Interstitial H in LiBeN [P21/c] was studied in r²SCAN with HSE06 band edges, where its (+1/-1) thermodynamic transition level above the valence band edge equals 2.37 eV and its (+1/-1) thermodynamic transition level below the conduction band edge equals 1.53 eV.
CaMg2N2 [P-3m1] was studied in r2SCAN meta-GGA, where its mass density equals 2.96 g/cm3, its energy above the lowest-energy combination of other phases equals -48 meV/atom and its cohesive energy equals 4.00 eV atom⁻¹.
Within rMS-RPBEl, Al4Se3SCl4 [P1] (remark: doubtful) is found to have an average electron effective mass of 0.46 mₑ.
Within r2SCAN meta-GGA, CoNi2Rh [I4/mmm] is found to have an Im ε_inter at ħω = 3 eV of 16 and an Im ε_inter at ħω = 5 eV of 4.8.
ordered LiMgRhIn0.5Ga0.5 [P-4m2] was studied in r2SCAN meta-GGA, where its electric field gradient asymmetry η at the gallium nucleus equals 0.00, its magnitude of e²qQ/h at the Ga site equals 3.62 MHz and its position of the highest-frequency peak in the gallium NQR spectrum equals 1.81 MHz.
Li2GeF6 [P321] was studied in HSE06 hybrid DFT, where its electronic dielectric constant equals 2.00, its refraction index equals 1.41, its refractive index anisotropy (Δn) equals 0.013, its optical reflectivity at photon energies below Eg equals 0.030 and its electronic contribution to the polarizability equals 5.52 Å³ per formula unit.
La3Mg4Pd4 [Immm] was studied in r2SCAN meta-GGA, where its EFG Vzz (Mg) equals -0.55 ×10²¹ V/m², its electric field gradient asymmetry η at the magnesium nucleus equals 0.65, its magnitude of e²qQ/h at the Mg site equals 2.63 MHz and its position of the highest-frequency peak in the magnesium NQR spectrum equals 0.736 MHz.
Within r²SCAN+rVV10, the (4 0 -1) facet of NbOI3 [C2] is found to have a surface formation energy of 0.16 J m⁻².
Within r2SCAN meta-GGA, Y3Pd2Sn3 [P-62m] is found to have an EFG Vzz (Y) of 4.24 ×10²¹ V/m², an electric field gradient asymmetry η at the yttrium nucleus of 0.69, an EFG Vzz (Pd) of 8.43 ×10²¹ V/m², an electric field gradient asymmetry η at the palladium nucleus of 0.00, a magnitude of e²qQ/h at the Pd site of 135 MHz and a position of the highest-frequency peak in the palladium NQR spectrum of 40.4 MHz.
Within r2SCAN meta-GGA, HfZr2NiIr2Al3 [Amm2] is found to have an electric field gradient asymmetry η at the hafnium nucleus of 0.12, an EFG Vzz (Zr) of 6.60 ×10²¹ V/m² and an electric field gradient asymmetry η at the zirconium nucleus of 0.29.
Within r2SCAN meta-GGA, the scandium–selenium anti-site defect pair in Sc2Se3 [Fddd] (charge: 0) (remark: ends as another defect, in which an exchanged atom lies far from the site that it was given) is found to have an energy cost of swapping two nearby atoms of 6.58 eV.
Within r²SCAN+rVV10, YScTe2 [R-3m] is found to have a mean atomic volume of 27.0 Å³ per atom.
As measured, Ca12Al14O33 (I-43d) has a formation enthalpy of -19374 kJ/mol, or -3.4034 eV/atom (298 K). Ca12Al14O33 [I-4] was studied in DFT (PBE), where its formation energy per atom equals -3.03 eV atom⁻¹.
MnPt6Al [P4/mmm] was studied in r2SCAN meta-GGA (remark: metallic, and in good metals electrons carry most of the heat), where its K/μ equals 2.73, its longitudinal speed of sound equals 4.48 km/s, its speed of sound (transverse waves) equals 2.22 km/s, its mean sound velocity vm equals 2.49 km/s, its θD equals 302 K and its minimum phonon thermal conductivity equals 0.82 W/(m K).
Within r²SCAN+rVV10, glassy (In2O3)0.573(Ga2O3)0.245(ZnO)0.182 (remark: a learned potential made the glass; this method failed its lab check; its conductivities tend to be low) is found to have a thermal conductivity at 600 K from Allen-Feldman theory of 0.875 W/(m K).
As measured, Ru2MnGe (Fm-3m) has an ordered moment of 3.8 μB (for Mn, neutron diffraction). Within HSEsol, Ru2MnGe [Fm-3m] is found to have a site-resolved spin magnetic moment of Mn of 3.70 μB.